DFT results

Calculations on orthorhombic PbTi2SnO6 (Amm2, orthorhombic) with r²SCAN (remark: doubtful) yield a cell length c of 9.252 angstrom.
Calculations on KAuSe (Cmcm) with HSE06 (remark: doubtful: two programs disagree under PBEsol) yield a cell length c of 7.078 angstrom. When KAuSe (Cmcm) is measured, a = 6.494, b = 8.107, c = 6.672 Å (diffraction, on the paper's own axes).
Calculations on H3OCl (R3m) with HSE06+D3 (remark: doubtful: two programs disagree under rVV10) yield a cell length c of 8.649 angstrom.
With r²SCAN, we obtain for rhombohedral Ba2AuO2F (R-3m, rhombohedral) (remark: doubtful) a cell length c of 25.17 angstrom.
With PBEsol, we obtain for rhombohedral KCd2BO3F2 (R32, rhombohedral) (remark: doubtful) a cell length c of 23.00 angstrom.